Calculated properties

H1 Li1 Nd2 O3 (space group Immm) | r2SCAN (remark: without LO-TO splitting) | top zone-centre optical mode 1454 cm⁻¹
Ca1 Hf4 O12 Sr3 (space group Pm), electrons in the conduction band | r2SCAN + SOC | Seebeck coefficient at room temperature and a carrier concentration of 1e+18 cm⁻³ -472 uV/K | Seebeck coefficient at room temperature and a carrier concentration of 1e+19 cm⁻³ -280 uV/K | Seebeck coefficient at room temperature and a carrier concentration of 1e+20 cm⁻³ -126 uV/K | Seebeck coefficient at room temperature and a carrier concentration of 1e+21 cm⁻³ -49 uV/K
Ca3 In1 N3 (space group P21/c) | r2SCAN | shortest In–N distance 2.11 Å | shortest Ca–N distance 2.33 Å
C1 Sc2 Sn1 Zr1 (space group P4/mmm) | r2SCAN | σ_abs/V for a small spherical nanoparticle in water at λ = 400–700 nm 12 μm²/μm³ | σ_abs/V for a small spherical nanoparticle in water at λ = 700–1350 nm 4.4 μm²/μm³
ScHfGaGe3 (space group Amm2) | r2SCAN | DOS at the Fermi level 0.37 per eV per atom
rutile tungsten dioxide (space group P42/mnm), +1% (100) biaxial strain | PBEsol | V/N 11.0 Å³ per atom [measured: unstrained WO2 (P21/c): volume 11.09 Å³/atom (diffraction)]
Al1 Cu2 Ga1 Se4 (space group I-42m), point defect F_Se | r2SCAN with HSE06 band edges | zero-phonon line (ZPL) for hole capture at q = 0 0.84 eV | structural relaxation energy after a defect of charge 0 captures a hole 0.43 eV | mean phonon energy of the q → q + 1 hole-capture transition with q = 0 16 meV | S (Huang–Rhys, lower bound) for h⁺ capture at q = 0 27.8 | classical barrier ΔE_b for non-radiative hole capture in the 0 charge state 0.10 eV | PL peak position for radiative hole capture by the 0 charge state 0.41 eV
La1 Rh6 Y5 (space group Immm) | r2SCAN | R(450 nm) 38 % | R(550 nm) 40 % | R(633 nm) 52 % | R(650 nm) 54 %
zinc metagermanate (space group C2/m) | r2SCAN | V/N 10.5 Å³ per atom
orthorhombic SiAs2 (space group Pbam), Si vacancy, site 4h at 0.19 0.76 0.5, in the growth that favours it most | r2SCAN+rVV10 with HSE06 band edges (remark: further charges may be stable) | energy of formation for net charge 0 with the electron chemical potential at the VBM 2.52 eV | energy of formation for net charge -1 with the electron chemical potential at the VBM 2.82 eV | energy of formation for net charge -2 with the electron chemical potential at the VBM 3.78 eV
Cr2 Mg1 O8 Sr1 (space group P-3m1), holes in the valence band | r2SCAN + SOC | Seebeck coefficient at room temperature and a carrier concentration of 1e+18 cm⁻³ 639 uV/K | Seebeck coefficient at room temperature and a carrier concentration of 1e+19 cm⁻³ 441 uV/K | Seebeck coefficient at room temperature and a carrier concentration of 1e+20 cm⁻³ 243 uV/K | Seebeck coefficient at room temperature and a carrier concentration of 1e+21 cm⁻³ 69 uV/K
Ba4Sb2N (space group I4/mmm) | r2SCAN+rVV10 | N 2p PDOS per atom integrated over occupied states 4.5 | occupied N 2p band centre relative to E_F -1.43 eV
Cu3 In1 La2 (space group Fmmm) | r2SCAN | plasma energy 3.16 eV | root-mean-square Fermi velocity 3.10 ×10⁵ m/s | product of resistivity and mean free path 17.4 ×10⁻¹⁶ Ω m² | min. plasma freq. 2.39 eV | ω_p,max 3.50 eV | resistivity–mean free path product along the best axis 14.1 ×10⁻¹⁶ Ω m²
Co8 Ge1 Sc3 (space group R3m) | r2SCAN | germanium site moment 0.09 μ_B
silicon diselenide (space group Ibam), +1.5% uniaxial strain parallel to [100] | r2SCAN+D3(BJ) (remark: doubtful: it relaxed to a cell whose proportions differ from the given one's by over 8%) | V/N 28.1 Å³ per atom [measured: unstrained SiSe2 (Ibam): volume 28.25 Å³/atom (diffraction)]
Al7 Cu5 La1 (space group Imm2) | r2SCAN (remark: metallic, and in good metals electrons carry most of the heat) | ratio of bulk modulus to shear modulus 1.44 | longitudinal elastic wave velocity (v_l) 6.31 km/s | sound velocity v_T (shear mode) 3.79 km/s | average acoustic velocity 4.19 km/s | Debye temperature θ_D 504 K | κ_L,min 1.3 W/(m K)
C17H14O8 (space group P-1) | r2SCAN+rVV10 | heat of formation -0.36 eV atom⁻¹
MnPt5Si (space group P4/mmm) | r2SCAN | absolute local spin moment on Mn including SOC 4.09 μ_B | net spin moment with SOC 4.28 μB per formula unit
C6H8Ag5N3O11S2 (space group C2/m) | r2SCAN+rVV10 | ΔE_hull 346 meV/atom | cohesion energy 4.28 eV atom⁻¹ | ρ_calc 3.99 g/cc
Fe1 Rh2 Se4 (space group C2/m) | r2SCAN (remark: without LO-TO splitting) | top zone-centre optical mode 241 cm⁻¹
Al9 Mo1 Ni1 Ta1 (space group R3), pressure: 20 GPa | PBEsol+DMFT | largest long-lived d-shell local moment in the paramagnetic state 0.070 μ_B | max. instantaneous d moment 1.686 μ_B | quasi-particle mass in units of the bare band mass 1.061
elpasolite cesium sodium lanthanum bromide | r2SCAN+rVV10 | Bader volume averaged over Cs sites 42.9 Å^3 | Bader volume averaged over Na sites 8.8 Å^3 | Bader volume averaged over La sites 20.9 Å^3 | Bader volume averaged over Br sites 43.2 Å^3
Nb6C5O (space group C2/m) | r2SCAN | interband ε_2 at 3 eV 8.6 | interband ε_2 at 5 eV 11
Cl6 Nb1 Rb1 (space group C2/c) | r2SCAN+rVV10 shifted to the HSE06 gap | refractive index along c* at a wavelength of 589 nm 2.14 | n_b(589 nm) 2.16 | RI at 589 nm (along a) 2.18
LiYbAg2Sb2 (space group P-3m1), +3% biaxial strain in the (0001) plane | v2-sregTM | mean density of states in a window of roughly ±0.2 eV centred on E_F 0.126 states/eV per atom
BaAg2SiS4 (space group I-42m), (001) surface | r2SCAN | valence band maximum below the vacuum level 5.27 eV
Ca3Ag2Sn (space group P-3m1) | r2SCAN | Ag 4d PDOS per atom integrated over occupied states 9.9 | occupied Ag 4d band centre relative to E_F -4.95 eV | Sn 5s PDOS per atom integrated over occupied states 1.7 | occupied Sn 5s band centre relative to E_F -7.22 eV | Sn 5p PDOS per atom integrated over occupied states 4.2 | occupied Sn 5p band centre relative to E_F -1.70 eV
As4 Hf1 Ni3 Pd1 Ti2 (space group Pm) | r2SCAN | Pd 4d PDOS per atom integrated over occupied states 9.1 | occupied Pd 4d band centre relative to E_F -4.07 eV | As 4s PDOS per atom integrated over occupied states 1.6 | occupied As 4s band centre relative to E_F -12.33 eV | As 4p PDOS per atom integrated over occupied states 3.8 | occupied As 4p band centre relative to E_F -4.49 eV
Cl2 F1 Hg1 Rb1 (space group P21/m) | r2SCAN+rVV10 | F 2p PDOS per atom integrated over occupied states 5.7 | centre of gravity of the occupied F 2p states with respect to the top of the valence band -2.29 eV
disilicon dinitride oxide (110)/calcium pyrovanadate (100) stack | r2SCAN+rVV10 with HSE06 band edges | valence band step from Ca2V2O7 to Si2N2O 1.24 eV | conduction band step from Ca2V2O7 to Si2N2O 3.38 eV
Mg1 Ni4 O8 (space group R-3m), point defect V_Ni×, Ni-rich conditions | r2SCAN+U | formation energy 5.51 eV
hafnium diselenide (0001)/DyNiSb(100) stack | r2SCAN+rVV10 with HSE06 band edges (remark: 4f levels left out) | valence band step from DyNiSb to HfSe2 -0.54 eV | conduction band step from DyNiSb to HfSe2 0.03 eV